DFT results

crystal	space group	system	measured	method	atomic volume [Å3/atom]
ZnGaAlO$_{4}$	P4$_{1}$22, #91	-	-	r²SCAN	10
La$_{3}$BiThO$_{4}$Te	P4mm, #99	-	-	HSE	22
Er$_{3}$FeSi$_{3}$	C2/m, #12	-	-	r²SCAN	19
Ba$_{2}$As	Cmc2$_{1}$, #36	-	Ba2As (I4/mmm): volume = 38.07 Å³/atom (diffraction)	r2SCAN+rVV10	41
Pd$_{13}$In$_{2}$	P$\bar{1}$, #2	-	-	r²SCAN	15
SrLaMnSbO6	Pc	-	-	r2SCAN+U	13
Sr2La2MgMnO8	P4/mmm	-	-	r2SCAN+U	13
ZrAgIn	F$\bar{4}$3m, #216	-	-	HSE	23
barite-type potassium chlorate(VII)	-	-	volume = 14.80 Å³/atom (120 K, diffraction)	r²SCAN	15
Zr$_{6}$WPt	I4/mmm, #139	at 4.5 GPa	-	optPBE-vdW	20
Rh$_{2}$IrPd	R$\bar{3}$m, #166	-	-	r²SCAN	14
ZnCd$_{4}$S$_{4}$Se	P1, #1	-	-	r²SCAN	25